Simulation summary

DFT-r2SCAN gives trigonal MgTlSbBr₆ [P3̄1m, No. 162] a heat of formation of -1.17 eV/atom.
DFT-r2SCAN predicts that orthorhombic ZrGaCuS₃ [Cmcm, No. 63] has a heat of formation of -1.03 eV/atom.
Measurements on Pd3Ta (I4/mmm) find a formation enthalpy of -144.4 kJ/mol (direct synthesis calorimetry at 1473 K). AM05 gives TiAl3-type Pd₃Ta a heat of formation of -0.53 eV/atom.
DFT-r2SCAN predicts that rhombohedral Ge₄SSe₂Te [R3m, No. 160] has a heat of formation of -0.12 eV/atom.
r²SCAN+rVV10 gives Rb2CuTaTe4 [Fddd] a heat of formation of -0.74 eV/atom.
r²SCAN+rVV10 predicts that monoclinic Ce₂PbK₃S₆ [C2/m, No. 12] has a heat of formation of -1.78 eV/atom.
DFT-r2SCAN gives orthorhombic CoTaHf₂Si₄ [Pmm2, No. 25] a heat of formation of -0.34 eV/atom.
DFT-PBEsol gives rhombohedral InLu₃O₆ [R3̄, No. 148] a heat of formation of -3.13 eV/atom.